Simulation summary

YCdSn (space group I4/mmm) was studied in PBEsol, where its resistivity at 300 K equals 16.3 μΩ cm. Within PBEsol, L10 AuPd (space group P4/mmm, no. 123) is found to have a resistivity at 300 K of 2.6 μΩ cm. As measured, AuPd (alloy, Fm-3m) has a resistivity of 23.53 μΩ cm (293 K, recommended value from a critical evaluation of measurements).